DFT results

PET-OMAD-S (machine-learned potential) gives AlB2-type ScB2 (P6/mmm) (at 5 GPa) a 298.15 K entropy of 33.42 J/(mol K).
PET-OMAD-S (machine-learned potential) predicts that D022 VAl₃ has a 298.15 K entropy of 85.20 J/(mol K).
DFT (PBEsol) gives ScCuS₂ (P3m1) a 298.15 K entropy of 113.56 J/(mol K).
PET-OMAD-S (machine-learned potential) gives TiHfCN (P4/mmm) a 298.15 K entropy of 68.44 J/(mol K).
PET-OMAD-S (machine-learned potential) gives Al₃NP₂ (P3m1) a 298.15 K entropy of 119.58 J/(mol K).
DFT (PBEsol) predicts that MoB2 (P63/mmc) has a 298.15 K entropy of 35.49 J/(mol K).
DFT (PBEsol) predicts that GaAl₂As₃ (P3m1) has a 298.15 K entropy of 177.54 J/(mol K).
DFT (PBEsol) predicts that YScP₂O₈ (I-4m2) has a 298.15 K entropy of 180.6 J/(mol K), a mean long-wavelength refractive index of 1.899 and a birefringence (ne − no) of 0.134.
PET-OMAD-S (machine-learned potential) predicts that ZrSiS (P4/nmm) has a 298.15 K entropy of 69.72 J/(mol K).
PET-OMAD-S (machine-learned potential) gives TaTiC₂ (P4/mmm) a 298.15 K entropy of 66.52 J/(mol K).
DFT (LDA) gives CdGeN₂ (R-3m) a 298.15 K entropy of 85.04 J/(mol K).
PET-OMAD-S (machine-learned potential) gives Pd2In3 (P-3m1) a 298.15 K entropy of 210.55 J/(mol K).
PET-OMAD-S (machine-learned potential) predicts that WC-type TaC has a 298.15 K entropy of 43.46 J/(mol K). Experiment gives TaC (Fm-3m) a standard entropy of 10.1 cal/(mol K) (298 K, S298 - S0, without zero-point entropy).
DFT (PBEsol) gives KLiSe (P4/nmm) a 298.15 K entropy of 101.91 J/(mol K).
DFT (PBEsol) gives wurtzite InN (pressurized to 6 GPa) a 298.15 K entropy of 44.96 J/(mol K). In the lab, InN (hexagonal, P63mc) at ambient pressure shows a standard entropy of 43.5 J/(mol K) (298 K).
DFT (PBE) predicts that Be (P6₃/mmc) (pressurized to 6 GPa) has a 298.15 K entropy of 8.100 J/(mol K). In experiments on Be (P63/mmc) at ambient pressure, the standard entropy is 9.5 J/(mol K) (298.15 K, evaluated compilation).